crystal	space group	system	functional	remark	result	measured
MgZnI4	No. 10	nanosheet, 1 layer	PET-MAD-S 1.6+D3(BJ) (machine-learned potential)	-	cleavage energy 0.22 J/m2	-
Ga	No. 64	-	SevenNet-l3i5 (machine-learned potential)	without LO-TO splitting	top zone-centre optical mode 182 cm⁻¹	highest zone-centre phonon = 246 cm⁻¹ (Raman scattering)
Y5Si3	P63/mcm	-	r2SCAN+rVV10	-	cell volume per atom 24.6 Å^3/atom	-
Ra2Sr(O2)3	No. 71	-	HSE06	-	calculated minimum direct band gap 4.07 eV; calculated SOC-corrected band gap 4.08 eV; crystallographic density D_x 7.04 g/cm3; decomposition energy ΔE_d (compound minus competing phases) 31 meV/atom	-